compound, symmetry, case, theory, volume [Å³ per atom], measured
CdInGa3, "I4mm, no. 107", -, DFT-r2SCAN, 21.4, -
rock salt NaBr, "Fm-3m, no. 225", -, DFT-r2SCAN, 26.1, "volume 26.65 Å³/atom (305 K, diffraction)"
PmPd2Bi, Fm-3m, -, DFT-r2SCAN, 21.3, -
W7Nb, P-4m2, +1.6% uniaxial strain along [100], DFT-PBEsol, 16.3, -
KTaO3, Pm-3m, -3.6% biaxial strain in the (001) plane, CHGNet 0.3.0 (machine-learned potential), 12.4, "unstrained KTaO3 (Pm-3m): volume 12.69 Å³/atom (298 K, diffraction)"
CdZnS2, P3m1, -, Stillinger-Weber (force field), 22.2, -
TlSeH, "Pbcm, no. 57", -, DFT-r2SCAN, 24.8, -
LaRhIn2, "Cmcm, no. 63", -, DFT-PBEsol, 22.5, volume 22.85 Å³/atom (diffraction)